1. RhPtGa4 (P4/mmm): DFT-r2SCAN Re ε_r at 633 nm wavelength -13, dielectric loss factor ε″ at 633 nm wavelength 5.5
2. NaTl3(SeO3)2 (P-3m1): DFT-HSE06 calculated direct band gap 4.26 eV, calculated electronic band gap E_g with SOC included 3.82 eV, calculated direct gap E_g,dir with spin-orbit coupling included 4.07 eV
3. rhombohedral perovskite LaCoO₃: HSE03 volume 11 A^3/atom; vs measured: LaCoO3 (Pm-3m): volume = 11.15 Å³/atom (diffraction)
4. cubic Ti₄Fe₇Ge₆ (Im3̄m): DFT-r2SCAN d(log moment)/d(log volume) 1.79, bulk modulus (K) 128 GPa
5. tetragonal Pb₄GeS₅ (I4): r2SCAN+rVV10 convex hull distance ΔE_hull 48 meV atom⁻¹, cohesive energy per atom 3.75 eV per atom, crystallographic density D_x 6.98 g/cm³, formation energy with SOC -0.466 eV per atom
6. monoclinic Nb₃ReSe₈ (Cm): r2SCAN+rVV10 magnetization M 0.0 μB/atom
7. monoclinic InGa₂Se₃ (C2/m): r2SCAN+D3(BJ) crystallographic density D_x 5.178 g/cm³, average nearest-neighbor distance 2.480 angstrom, cell parameter a 16.87 angstrom, lattice parameter b 3.835 angstrom, unit-cell parameter c 10.08 angstrom, conventional-cell β 105.0 degrees
8. amorphous SiN₀.₀₅₃ (2.368 g/cm3): r2SCAN+rVV10 (remark: a learned potential made the glass) harmonic lattice specific heat C_V at 500 K 0.832 J g⁻¹ K⁻¹, harmonic lattice specific heat C_V at 600 K 0.855 J g⁻¹ K⁻¹
9. orthorhombic Si₂(CN₂)N₂ (Aea2), neutral V_{Si}, Si-rich limit: DFT-r2SCAN change in net magnetic moment 0.0 μB
10. Pd2SnBi2 (P21/m): r2SCAN+rVV10 volume 23 A^3/atom
11. C10H16N4O2 (P-1): r2SCAN+rVV10 shortest C–H distance 1.08 angstrom, shortest C–N distance 1.32 angstrom, shortest C–O distance 1.33 angstrom
12. MgZrPt2Sb2 (I-42d): r2SCAN + SOC spin splitting of the valence band 8 meV, k-linear spin-splitting coefficient of the valence band 0.38 eV Å, spin splitting of the conduction band 0.00 meV, spin-splitting parameter α of the conduction band 0.09 eV Å